First-principles data

Compound	Space group	Case	Theory	Remark	Result	measured
Ag3TaS4	P-43m	interstitial Ag	r2SCAN+rVV10 with HSE06 band edges	further charges may be stable	number of unpaired electrons in the +1 charge state 0.00; number of unpaired electrons in the 0 charge state 1	-
monoclinic ScPd6Sn2	C2/m	-	r2SCAN	-	volume 16.6 Å3/atom	-
α-GaN	-	complex formed by Cd incorporated on the Ga sublattice and the F interstitial	HSE06	Cd_Ga–F_i(+1) can rearrange into a lower defect; Cd_Ga–F_i can rearrange into a lower defect; shallow levels aren't counted	maximum stable defect charge q 1 e	-
PrRu4P12	Im-3	-	B3LYP	-	bulk modulus B 158 GPa	bulk modulus = 207 GPa (give or take 12, at room temperature, by x-ray diffraction under pressure, on a powder)
Ba2LaBiO6	R-3	-	r2SCAN	-	strongest IR peak position 511 cm⁻¹; integrated IR intensity (strongest peak) 2241 km/mol; total IR intensity 8515 km/mol; maximum polar LO phonon wavenumber 614 cm⁻¹	-
triclinic Ti5V(PO4)6	P1	-	r2SCAN+U	-	convex hull distance ΔE_hull 51 meV per atom; ρ 3.24 g/cc	-
monoclinic Sr4Bi2O9	P21/c	Sn incorporated on the Bi sublattice, Wyckoff position 2b (0.5, 0, 0), chemical potentials fixed by the host's decomposition products	r2SCAN with HSE06 band edges	further charges may be stable	formation energy at the VBM for charge state +1 0.86 eV; formation energy at the VBM for charge state -1 2.54 eV	-
rock-salt YS	Fm-3m	-	revPBE+D3	-	enthalpy of formation -2.21 eV/atom	-